C3O3N3Br3 in Cm / r2SCAN+D4 / computed minimum direct band gap: 2.96 eV
Na2C2O5 in C2 / hybrid DFT (HSE06) / computed minimum direct band gap: 7.11 eV / ρ: 2.27 g/cc
SnSb2Te4 in R-3m / r2SCAN+rVV10 / computed minimum direct band gap: 0.34 eV
Cs2MnBr4 (cesium tetrabromomanganate(II)) in Pnma / r2SCAN+U+rVV10 / computed minimum direct band gap: 4.14 eV
InTe (indium monotelluride) in C2/m / hybrid DFT (HSE06) / computed minimum direct band gap: 1.37 eV [experimental value: InTe (I4/mcm): band gap = 0.22 eV (polycrystal, optical absorption)]
NaBiP2S6 in R3 / hybrid DFT (HSE06) / computed minimum direct band gap: 3.14 eV
Cs2LiGaF6 in P-3m1 / hybrid DFT (HSE06) / computed minimum direct band gap: 8.62 eV / ρ: 4.30 g/cc / energy above the convex hull of competing phases: -2 meV atom⁻¹
BaSrZn4P4 in P4/mmm / PBE0 / computed minimum direct band gap: 1.24 eV / ρ: 4.87 g/cc
Li2(NO2)(NO3) in C2 / hybrid DFT (HSE06) / computed minimum direct band gap: 4.31 eV
Pd2ZrS4 in I41/a / hybrid DFT (HSE06) / computed minimum direct band gap: 1.37 eV
BaCrO4 (barium chromate) in I41/a, without spin polarization / r2SCAN+U / computed minimum direct band gap: 3.00 eV [experimental value: BaCrO4 (Pnma): band gap = 2.63 eV (powder, UV-visible diffuse reflectance)]
BaSrMo2O8 in P-3m1 / hybrid DFT (HSE06) / computed minimum direct band gap: 6.14 eV / ρ: 3.73 g/cc [experimental value: BaSrMo2O8 (alloy, I41/a): band gap = 4.71 eV (nanostructure, UV-visible absorption)]
Tl2HgSiTe4 in I-42m / hybrid DFT (HSE06) / computed minimum direct band gap: 1.03 eV
LiH2(BH4) in Fdd2 / hybrid DFT (HSE06) / computed minimum direct band gap: 7.55 eV / ρ: 0.55 g/cc / energy above the convex hull of competing phases: 47 meV atom⁻¹
delafossite CuTaN2 in R-3m, no spin / DFT (r2SCAN) / computed minimum direct band gap: 0.99 eV
HfO2 (hafnia) in P4/nmm / hybrid DFT (HSE06) / computed minimum direct band gap: 4.66 eV [experimental value: HfO2 (monoclinic, P21/c): smallest direct gap = 5.61 eV (powder, 300 K, diffuse reflectance)]
HfZrO4 (HZO) in P21/c / hybrid DFT (HSE06) / computed minimum direct band gap: 5.37 eV
Ba2PbCl6 in P-62m / hybrid DFT (HSE06) / computed minimum direct band gap: 5.43 eV
Be2PtS3 in P-4m2 / hybrid DFT (HSE06) / computed minimum direct band gap: 1.81 eV
ScN in P63/mmc / DFT (r2SCAN) / computed minimum direct band gap: 1.02 eV [experimental value: ScN (rock-salt, Fm-3m): smallest direct gap = 2.1 eV]
Ba2PCl in R-3m / hybrid DFT (HSE06) / computed minimum direct band gap: 1.83 eV
CaSiBH in P3m1 / DFT-PBE / computed minimum direct band gap: 1.44 eV
Cs5NaAs2 in R-3m / r2SCAN+rVV10 / computed minimum direct band gap: 1.19 eV
AlSiTe in R-3m / hybrid DFT (HSE06) / computed minimum direct band gap: 1.94 eV
ScHI2 in R3m / hybrid DFT (HSE06) / computed minimum direct band gap: 3.23 eV
NaIO3 in R3m / hybrid DFT (HSE06) / computed minimum direct band gap: 3.17 eV
Pd3As5Br21 in P-1 / hybrid DFT (HSE06) / computed minimum direct band gap: 2.41 eV
SrMnSb2 in Imm2 / r2SCAN+rVV10 / computed minimum direct band gap: 0.35 eV
Na6Sn2Se7 in C2/c / r2SCAN+rVV10 / computed minimum direct band gap: 1.94 eV
MgCO3 (magnesium carbonate) in Pnma / hybrid DFT (HSE06) / computed minimum direct band gap: 6.77 eV
RaThN2 in P63/mmc / DFT (r2SCAN) / computed minimum direct band gap: 0.86 eV
NiCo2MnO6 in R3 / r2SCAN+U / computed minimum direct band gap: 2.04 eV